## NbI2Cl in C2/m
r2SCAN+D4 results
mean atomic volume: 31.7 Å³/atom

## ScFe₆Co₆ in C2/m
r2SCAN results
mean atomic volume: 12.0 Å³/atom

## Cs4SnTe3 in R3m
r2SCAN+rVV10 results
mean atomic volume: 56.9 Å³/atom

## NaPbFe₂O₆ in Pc
r2SCAN results
mean atomic volume: 10.5 Å³/atom

## TlBrO₃ in R3m
r2SCAN+rVV10 results
mean atomic volume: 17.0 Å³/atom

## potassium peroxide in P6₃/mmc
PET-OMAD-S (machine-learned potential) results
mean atomic volume: 17.6 Å³/atom
observed: KO (Cmce): volume = 19.10 Å³/atom (diffraction)

## MgScB₄ in Pmmm
PBEsol results
mean atomic volume: 9.6 Å³/atom

## RbAuSnTe₃ in P4cc
r2SCAN+rVV10 results
mean atomic volume: 35.6 Å³/atom